Simulation summary

Crystal	Symmetry	System	Theory	Result	experiment
ZnVNb<sub>2</sub>	P4/mmm, #123	-	r2SCAN	quadrupole coupling size (V) 2.00 MHz; highest NQR line (V) 0.428 MHz; field gradient Vzz (Zn) -2.04 ×10²¹ V/m²; field gradient's asymmetry (Zn) 0.00; quadrupole coupling size (Zn) 6.02 MHz; highest NQR line (Zn) 1.81 MHz	-
In<sub>2</sub>NbTi<sub>3</sub>N<sub>2</sub>	P3m1, #156	-	PBEsol	net moment 0.00 μB per atom	-
Ag<sub>2</sub>SiO<sub>3</sub> (011)	P2<sub>1</sub>2<sub>1</sub>2<sub>1</sub>, #19	outermost layer a half-occupied layer of Ag, subsurface Ag, from the bulk band edges	HSE06	surface ionization energy 6.05 eV	-
NaGaSe<sub>2</sub>O<sub>6</sub>	Pnma, #62	-	HSE06	calculated least direct gap 5.05 eV; calculated band gap with spin-orbit coupling 5.04 eV	-
K2LiRuF6	I4/mmm	-	r2SCAN	energy above hull 0.0 meV/atom; cohesive energy 4.17 eV/atom; density 3.82 g/cm³	-
NH<sub>4</sub>Ni(HCO<sub>2</sub>)Cl<sub>2</sub>	C2/c, #15	-	r2SCAN+U+rVV10	effective density of valence states at 300 K 5.2e+19 per cm³; distance to the next valence band of its spin 0.22 eV; distance to the valence top of the other spin 0.90 eV	-
In<sub>2</sub>Mg<sub>2</sub>Ca<sub>3</sub>	Immm, #71	-	r2SCAN	volume 29.0 Å³ per atom	-
MnSiN2	Pna21	-	HSE06	electronic permittivity 5.09; refractive index 2.26; birefringence 0.019; reflectance below the gap 0.149; electronic polarisability 5.90 Å³ per formula unit	-
Bi<sub>2</sub>O<sub>2</sub>Se	C2/c, #15	-	r2SCAN+rVV10	hole mass (normal to the ab plane) 0.66 m_e; hole mass (along b) 1.5 m_e; hole mass (along a) 2.5 m_e	Bi2O2Se (I4/mmm): hole mass = 0.3 m_e (single crystal, transverse, ARPES)
SnGeSe2	P21/c	sheet, 2 layers	rVV10	cleavage energy 0.54 J/m²	-
Zn<sub>2</sub>Au<sub>2</sub>Pd<sub>5</sub>	C2/m, #12	-	r2SCAN	mean Bader charge (Pd) -0.13 e; mean Bader charge (Au) -0.29 e; mean Bader charge (Zn) 0.61 e	-
VNaO<sub>2</sub>	P2/c, #13	-	WC	net moment 0.00 μB per atom	-
MgBeSi<sub>2</sub>P<sub>4</sub>	I-4, #82	-	mBJ	hole mass (harmonic mean over directions) 0.503 m_e	-
Sn<sub>4</sub>AgNi<sub>3</sub>Y<sub>2</sub>	P-4m2, #115	-	r2SCAN	mean Bader charge (Y) 1.71 e; mean Bader charge (Ni) -0.67 e; mean Bader charge (Ag) -0.56 e; mean Bader charge (Sn) -0.21 e	-
ScCoSr<sub>2</sub>PO<sub>3</sub>	P4/nmm, #129	-	r2SCAN	electrons per atom (filled shells, Co 3d) 8.0; band centre from the Fermi level (filled shells, Co 3d) -2.12 eV; electrons per atom (filled shells, Sc 3d) 1.3; band centre from the Fermi level (filled shells, Sc 3d) -4.58 eV; electrons per atom (filled shells, P 3p) 4.0; band centre from the Fermi level (filled shells, P 3p) -4.09 eV	-
BaCF	C2/m	(010) surface, 6.5 Å film	HSE06	calculated smallest direct gap 3.965 eV	-